formula, space group, system, expt., method, remark, result
bixbyite indium(III) oxide, -, "migration of the Si(In)–V(In) pair, q = -2", -, HSE, "In earlier runs, with structures that HSE06 relaxed itself, its barrier was 2.00 eV, so r2SCAN's may not suit this or the later methods; this method missed its lab check", barrier to long-range migration in 3D 2.19 eV
zircon-type ZrSiO4, -, La-Al pair (LaZr–AlSi), -, HSE, Al_Si–La_Zr(+2) can rearrange into a lower defect; the host may rearrange around Al_Si–La_Zr(+2); the host may rearrange around Al_Si–La_Zr(+1), (+2/+1) charge transition level above the VBM 0.07 eV; (+2/+1) charge transition level below the CBM 6.38 eV
monoclinic Li4O3H3Br, P2_1/m, -, -, derived from diffusion Monte Carlo on cohesion (with LDA's fixed nodes) and from the RPA on formation and cohesion (on r2SCAN's orbitals), -, cohesive energy missed by the RPA 0.23 eV atom⁻¹
cubic ZnMn3C, Pm-3m, -, "ordered moment 1.3 μB (powder, for Mn, 295 K, neutron diffraction)", LDA (VWN), -, "near-Fermi-level density of states (DOS, window half-width ≈ 0.4 eV) 0.843 states/eV per atom; spin polarization ratio near the Fermi energy -34.86 %; maximum site-projected spin moment 2.313 μ_B"
AmTeO5, P-1, -, -, r²SCAN, -, hole mass along an axis tilted 8° from [110] 3.4 m_0; hole mass along an axis tilted 10° from [1−10] 9.7 m_0
orthorhombic magnesium orthosilicate, Cmc2_1, P = 5 GPa, "Mg2SiO4 (forsterite, orthorhombic, Pnma) at ambient pressure: static permittivity 6.2", r²SCAN, -, static dielectric constant κ 13.5
MgSn2O3, Pnma, "Mg vacancy, in the growth that favours it most", -, r2SCAN with HSE06 band edges, -, formation energy E_f of the defect with charge 0 for a Fermi level at the top of the valence band 2.73 eV; formation energy E_f of the defect with charge -1 for a Fermi level at the top of the valence band 2.76 eV; formation energy E_f of the defect with charge -2 for a Fermi level at the top of the valence band 2.91 eV
Cu2GeTe3, Imm2, holes, -, r2SCAN with spin–orbit coupling, "The undoped crystal's own electrons and holes change the coefficient by 10 μV/K or more up to 10²¹ per cm³ at 300 K, up to 10²¹ at 600 K and up to 10²¹ at 900 K, and the second set's often at heavier doping and lower temperature too. Those values, of which some even have their sign reversed, hang on the overlap, and on giving electrons and holes the same relaxation time. r2SCAN can close a real gap", Seebeck coefficient S at T = 900 K and doping concentration 1e+18 cm⁻³ 1 μV K⁻¹; Seebeck coefficient S at T = 900 K and doping concentration 1e+19 cm⁻³ 2 μV K⁻¹; Seebeck coefficient S at T = 900 K and doping concentration 1e+20 cm⁻³ 7 μV K⁻¹; Seebeck coefficient S at T = 900 K and doping concentration 1e+21 cm⁻³ 48 μV K⁻¹
orthorhombic RuBi2YO8, Cmmm, -, -, r²SCAN, -, absolute local spin moment on Ru including SOC 1.39 μ_B
monoclinic glycine silver nitrate, P2_1, -, -, HSE, -, computed VBM–CBM gap 4.13 eV
CuGa2AsSe2, I-4m2, -, -, HSE, -, computed minimum vertical gap between the valence and conduction bands 0.89 eV
tetragonal Zr2Sb, I4/mmm, -, -, r²SCAN, -, shear elastic modulus 35.4 GPa; Young's modulus E 96.1 GPa; Poisson's ratio σ 0.36; ρ_calc 7.42 g/cm3; incompressibility K 113 GPa; universal anisotropy index A^U 1.7